Simulation summary

DFT-r2SCAN predicts that InRhCe (P-62m) has a number of electrons in occupied 5d states per Ce atom of 2.2, a DOS-weighted average of E − E_F over occupied Ce 5d states of -2.26 eV, a number of electrons in occupied 4f states per Ce atom of 1.2, a DOS-weighted average of E − E_F over occupied Ce 4f states of -0.32 eV, a number of electrons in occupied 4d states per Rh atom of 8.4 and a DOS-weighted average of E − E_F over occupied Rh 4d states of -2.23 eV.
As measured, Y2SiO5 (C2/c) has an optical gap of 6.69 eV (8 K). revPBE predicts that X2-Y2SiO5 (C2/c) has a calculated bandgap of 4.93 eV.
DFT-PBEsol predicts that Co6IrMo (P4/mmm) has a ΔH_f of 0.03 eV atom⁻¹.
r²SCAN+rVV10 shifted to the HSE06 gap gives C5H6ClN3O3 (P21/c) a refractive index at 589 nm for light polarized at 46° to a of 1.52, a refractive index n_b at 589 nm of 1.87 and a n (λ = 589 nm, E at 32° to c) of 2.07.
r²SCAN+rVV10 predicts that BiYOSe2 (P4/nmm) has a NN Y–O separation of 2.27 Å and a NN Bi–Se separation of 2.64 Å.
DFT-r2SCAN gives a (101)-oriented La2C2Cl surface (C2/c) (outermost layer La, subsurface C2Cl) an outward relaxation of surface La atoms relative to the slab center of -0.19 Å.
PBEsol+DMFT predicts that PdRb2H4 (P42/mnm) has a largest paramagnetic-state d-shell local moment at long times of 0.000 μB and a largest equal-time local magnetic moment of any d shell of 0.660 μB.
r²SCAN+rVV10 predicts that ordered Cs0.5K0.5PbCl3 (R3) has a ΔH_f of -1.78 eV atom⁻¹.